Calculated properties

## K₄LaNp₃S₈ [R3̄m, rhombohedral]
r2SCAN+rVV10 results
E_form: -2.0 eV atom⁻¹

## K₂NaCoN₆O₁₂ [Fm3̄, cubic], neutral hydrogen at an interstitial site, supercell of 44 atoms
DD-r2SCANH results
computed max. energy gap near EF: 4.566 eV
computed electronic gap between occupied and empty levels: 4.566 eV
total magnetization of the cell: 1 μ_B
maximum spin magnetic moment on a single atom: 0.283 μ_B

## BaAgAs [P6₃/mmc, hexagonal], silver-site nickel, under the most favorable growth conditions for the defect
r2SCAN+rVV10 with HSE06 band edges results
energy of formation for net charge +1 with the electron chemical potential at the VBM: 1.24 eV
energy of formation for net charge 0 with the electron chemical potential at the VBM: 0.49 eV
energy of formation for net charge -1 with the electron chemical potential at the VBM: 0.69 eV

## BaAlSi [P6₃/mmc, hexagonal]
r²SCAN results
shear modulus μ: 40.7 GPa
E-modulus: 96.9 GPa
Poisson's ratio: 0.19
density: 3.82 g cm⁻³
K: 50.8 GPa
AU: 0.14

## LiLaMg2Ge2 [P-3m1]
r²SCAN results
Bader volume averaged over Li sites: 3.9 Å³
Bader volume averaged over La sites: 24.2 Å³
Bader volume averaged over Mg sites: 7.3 Å³
Bader volume averaged over Ge sites: 43.2 Å³

## AgIn(SeO4)2 [C2/m], at 300 K
r²SCAN results
κL: 1.1 W m-1 K-1
lattice thermal conductivity κ_pure of isotopically pure material: 1.1 W m-1 K-1
lattice thermal conductivity at a grain size of 100 nm: 1.0 W m-1 K-1
phononic thermal diffusivity: 0.53 mm²/s
volumetric heat capacity at constant volume: 2.13 MJ/(m³ K)
heat-capacity-weighted relative anharmonic linewidth (% of phonon frequency): 6.1

## amorphous Si₀.₅₄P₀.₃Ti₀.₁₆O₂.₁₅
r2SCAN+rVV10 results
remark: a learned potential made the glass
density: 2.48 g cm⁻³

## TiMn₂O₆ [P3̄1m, trigonal]
r²SCAN results
remark: not the ground state
E_form: -2.4 eV atom⁻¹

## Ag₃SiP₇ [P2₁/m, monoclinic]
r2SCAN + spin-orbit coupling results
remark: The undoped crystal's own electrons and holes change the coefficient by 10 μV/K or more up to 10¹⁸ per cm³ at 600 K and up to 10¹⁹ at 900 K, and the second set's often at heavier doping and lower temperature too. Those values hang on the gap, and on giving electrons and holes the same relaxation time. r2SCAN usually makes a gap too narrow. HSE06 gives these bands a gap of 0.96 eV
σ/τ (no doping, third principal direction, T = 300 K): 1.5e-05 ×10¹⁸ per Ω m s
σ/τ (no doping, third principal direction, T = 600 K): 0.014 ×10¹⁸ per Ω m s
σ/τ (no doping, third principal direction, T = 900 K): 0.19 ×10¹⁸ per Ω m s

## TiV₄Al [Cmmm, orthorhombic]
r²SCAN results
maximum integrated spin magnetization within an atomic sphere: 1.55 μ_B

## SeF [P1, triclinic]
r2SCAN+rVV10 and r2SCAN results
remark: signs depend on the cell's orientation
piezoelectric stress coefficient e11: -0.13 C/m2
piezoelectric stress coefficient e12: 0.01 C/m2
piezoelectric stress coefficient e13: 0.07 C/m2
piezoelectric stress coefficient e14: 0.02 C/m2
piezoelectric stress coefficient e15: -0.16 C/m2
piezoelectric stress coefficient e16: -0.02 C/m2

## K₃GeSe₃ [C2/m, monoclinic]
r2SCAN+rVV10 results
elastic constant C44: 16.8 GPa
elastic constant C55: 16.2 GPa
elastic constant C66: 7.8 GPa
elastic constant C15: 5.1 GPa
elastic constant C25: -0.3 GPa
elastic constant C35: 4.0 GPa

## TaMo6Cr [Cmmm]
HSE results
min. optical phonon freq. at Γ (imag. as negative): 125.5 1/cm

## Sr3In2Sn4 [C2/m]
r²SCAN results
bulk resistivity times mean free path along the axis where the product is largest: 67.1 ×10⁻¹⁶ Ω m²

## Ag₂MnPbTe₄ [I4̄2m, tetragonal]
GGA-PBEsol results
min. optical phonon freq. at Γ (imag. as negative): 29.50 1/cm

## Cu2HgSiSSe3 [Cm], In substituting for Hg, 20% In
r2SCAN+D3(BJ)-ATM results
computed max. energy gap near EF: 0.240 eV
computed electronic gap between occupied and empty levels: 0.000 eV

## Hg₂(HF₂)F₄ [C2/m, monoclinic]
r²SCAN results
Bader volume averaged over Hg sites: 17.9 Å³
Bader volume averaged over H sites: 0.9 Å³
Bader volume averaged over F sites: 16.6 Å³

## amorphous O₀.₆₂₅Al₀.₂₅Hf₀.₁₂₅, aluminum-site gallium, averaged over sites
HSE results
remark: this method failed its lab check; a learned potential made the glass
defect U_eff, charge state -1: -1.13 eV

## ZnAl₂TeSe₃ [P1, triclinic], conduction electrons
HSE06 + spin-orbit coupling results
highest power factor normalised by the relaxation time at 300 K: 7.4 ×10¹⁰ W/(m K² s)
highest power factor normalised by the relaxation time at 600 K: 28 ×10¹⁰ W/(m K² s)
highest power factor normalised by the relaxation time at 900 K: 56 ×10¹⁰ W/(m K² s)

## NiVTe₂ [Pmna, orthorhombic]
r²SCAN results
remark: With all its spins parallel, the crystal lies 48 meV per spin above this order in r2SCAN+rVV10, which is far less than in the model. So its spins don't follow the model, and none of these values can be relied on
mean V spin magnetic moment including the spin polarization it induces: 1.53 μ_B

## MnTiSb₂O₈ [Cmmm, orthorhombic]
r2SCAN+U results
electric field gradient (EFG) Vzz at manganese nuclei: 1.97 ×10²¹ V/m²
manganese electric field gradient (EFG) asymmetry parameter: 1
unsigned quadrupole coupling constant (QCC) of Mn: 15.7 MHz
highest ν_NQR(Mn): 4.15 MHz
electric field gradient (EFG) Vzz at titanium nuclei: 6.45 ×10²¹ V/m²
titanium electric field gradient (EFG) asymmetry parameter: 0.06

## silver chromium diselenide [R3m, rhombohedral]
r²SCAN results
mh* (ab plane): 0.91 m₀
hole eff. mass (c direction): 1.2 m₀

## BiCu₂O₂(PO₄) [Pnma, orthorhombic]
r2SCAN+U results
shortest P–O bond length: 1.52 Å
shortest Cu–O bond length: 1.93 Å
shortest Bi–O bond length: 2.21 Å

## CsAlBr4 [Pnma]
r2SCAN+rVV10 results
VB1–VB2 splitting: 0.00 eV

## La2Pd2O5 [P42/m], La vacancy, in the growth that favours it most
r2SCAN with HSE06 band edges results
remark: further charges may be stable
defect formation enthalpy with the Fermi energy at midgap: 2.52 eV

## CrRh3 [P63/mmc]
r2SCAN + spin-orbit coupling results
magneto-crystalline anisotropy energy density K_MCA: 0.45 MJ/m³
MCA energy: 0.15 meV per magnetic atom

## Y₄CTe₂ [C2/m, monoclinic]
r2SCAN+rVV10 results
elastic constant C44: 60.2 GPa
elastic constant C55: 42.0 GPa
elastic constant C66: 48.2 GPa
elastic constant C15: 9.0 GPa
elastic constant C25: -2.3 GPa
elastic constant C35: -16.1 GPa

## TeO3 [R-3c]
LAK results
computed electronic band gap: 2.1 eV
experimental value: optical gap = 3.1 eV (at an unstated temperature, by diffuse reflectance)

## Os(0001) on GaN(11−20) (wurtzite structure)
r2SCAN+rVV10 results
remark: this method failed its lab check
work of separation W_sep: 2.52 J/m2
work of adhesion Wad (at most 2γ_metal): 2.52 J/m2
equilibrium wetting angle θeq: 108 °

## NiZrTe [P-3m1]
r²SCAN results
density: 6.54 g cm⁻³
energy above the convex hull of competing phases: 178 meV per atom
cohesion energy: 4.82 eV atom⁻¹
density of states at the Fermi energy: 0.67 per eV per atom

## AlSb [F-43m]
r2SCAN0 results
Debye temperature (ΘD): 309 K
experimental value: Debye temperature = 292 K

## RbTmO₂(0001) [R3̄m]/LaScO₃(100) [Pnma], lattice match 4
r2SCAN+rVV10 results
work of separation W_sep: 0.267 J/m2
minimum interfacial distance: 3.06 Å
interfacial dipole shift: -0.829 eV